We ran r2SCAN on monoclinic SrCaLaBiO6 (Pc) and found that its refractive indices for light polarised (at θ = 16° from z and φ = 0° from x) is 2.020, its refractive indices for light polarised (along b) is 2.045 and its refractive indices for light polarised (at θ = 74° from z and φ = 180° from x) is 2.055.
We ran r2SCAN on tetragonal Zr3GeO8 (I-42m) and found that its refractive indices for light polarised (across c) is 2.216 and its refractive indices for light polarised (along c) is 2.131.
We ran r2SCAN on Ba4Ti3O10 (Fmm2) and found that its refractive indices for light polarised (along a) is 2.254, its refractive indices for light polarised (along b) is 2.249 and its refractive indices for light polarised (along c) is 2.196.
When orthorhombic Sr2GeSe4 (Ama2) is calculated with r2SCAN, the refractive indices for light polarised (along a) is 2.349, the refractive indices for light polarised (along b) is 2.313 and the refractive indices for light polarised (along c) is 2.393.
When orthorhombic SrPbGeO4 (P212121) is calculated with r2SCAN, the refractive indices for light polarised (along a) is 1.971, the refractive indices for light polarised (along b) is 2.001 and the refractive indices for light polarised (along c) is 2.008.
We ran r²SCAN and r²SCAN+rVV10 on monoclinic BGSe (Pc) and found that its refractive indices for light polarised (along b) is 2.490, its refractive indices for light polarised (at θ = 1° from z and φ = 180° from x) is 2.506 and its refractive indices for light polarised (along a) is 2.570. Experimentally, it has a refractive index of 2.627 (at 587.5 nm, least principal value, 298 K, prism).
We ran r²SCAN and r²SCAN+rVV10 on orthorhombic potassium hydrogen cyanamide (P212121) and found that its refractive indices for light polarised (along a) is 1.602, its refractive indices for light polarised (along b) is 1.586 and its refractive indices for light polarised (along c) is 1.590.
We ran r2SCAN on monoclinic GaAl2P3 (Cc) and found that its refractive indices for light polarised (along b) is 2.821, its refractive indices for light polarised (at θ = 78° from z and φ = 0° from x) is 2.823 and its refractive indices for light polarised (at θ = 12° from z and φ = 180° from x) is 2.824.
We ran r2SCAN on rhombohedral cesium germanium chloride (R3m) and found that its refractive indices for light polarised (across c) is 1.996 and its refractive indices for light polarised (along c) is 1.947.
When rhombohedral CaIn2SnO6 (R3) is calculated with r2SCAN, the refractive indices for light polarised (across c) is 2.030 and the refractive indices for light polarised (along c) is 1.983.
We ran r2SCAN on monoclinic CuBSeS (Cc) and found that its refractive indices for light polarised (at θ = 32° from z and φ = 180° from x) is 2.830, its refractive indices for light polarised (along b) is 2.902 and its refractive indices for light polarised (at θ = 58° from z and φ = 0° from x) is 2.940.
When hexagonal Rb2Se2 (P-62m) is calculated with r²SCAN and r²SCAN+rVV10, the refractive indices for light polarised (across c) is 1.715 and the refractive indices for light polarised (along c) is 1.997.